Computed values

monoclinic As4Ga4HgTe4Zn3 in #6
functional: G0W0 with spin-orbit coupling
computed E_gap: 1.1 eV

Rb2CdZn3F12 in R-3m
functional: DFT-HSE06
computed E_gap: 0.0 eV

monoclinic ordered TiS0.5Se1.5 in #6, +3% [100] uniaxial strain
functional: HSE06+D3(BJ)
computed E_gap: 0.0 eV

rhombohedral AuS2Sc in #166
functional: r²SCANh
computed E_gap: 2.1 eV

monoclinic Ba2SiTe4 in #11
functional: GW (G₀W₀@r²SCAN)
computed E_gap: 2.3 eV

tetragonal O4SbYb in #141
functional: DFT-HSE06
remark: 4f levels left out
computed E_gap: 4.2 eV

rhombohedral Al4BNP4 in #160
functional: DFT-HSE06
computed E_gap: 1.3 eV

h-BN in #194, under 2 GPa
functional: DFT-HSE06
computed E_gap: 5.5 eV
measured: BN (hexagonal, P63/mmc) at ambient pressure: band gap = 6.0 eV (direct)

monoclinic CSi4Sn3 in #8, under 1.5 GPa
functional: DFT-HSE06
computed E_gap: 0.0 eV

orpiment (As2S3)
functional: r²SCAN+rVV10
computed E_gap: 2.1 eV
measured: band gap = 2.6 eV (monoclinic)

Ga2SiSe in I-42d
functional: DFT-HSE06
computed E_gap: 1.8 eV

orthorhombic Ba2InSe5Y in #36
functional: rev-vdW-DF2
computed E_gap: 1.0 eV
measured: band gap = 2.31 eV (powder, diffuse reflectance)

cubic ordered CdSe0.75S0.25 in #215
functional: DFT-HSE06
computed E_gap: 1.6 eV

tetragonal AgAuCuPd in #99
functional: DFT-r2SCAN
computed E_gap: 0.0 eV

trigonal AsO6SnV in #149
functional: DFT-HSE06
remark: not the ground state; doubtful
computed E_gap: 1.1 eV

cubic F3MnTl in #221
functional: DFT-HSE06
computed E_gap: 4.4 eV

orthorhombic LaMgPdZn2 in #44
functional: DFT-r2SCAN
computed E_gap: 0.0 eV

Rb2GeClBr5 in I4mm, on the lattice of Cs2GeClBr5
functional: CAM-B3LYP
computed E_gap: 5.0 eV

CGe6Si in P3m1
functional: DFT-HSE06
computed E_gap: 0.0 eV

orthorhombic Mg2OS in #59, under 6 GPa
functional: ωB97X
computed E_gap: 9.4 eV

monoclinic O4WZn
functional: HSEsol
computed E_gap: 4.5 eV

monoclinic BeF2H6N2 in #14
functional: DFT-HSE06
computed E_gap: 8.2 eV

tetragonal CaEuF8Li2 in #82
functional: DFT-HSE06
computed E_gap: 0.4 eV

CHF2KO4S2 in P21/c
functional: DFT-HSE06
computed E_gap: 6.7 eV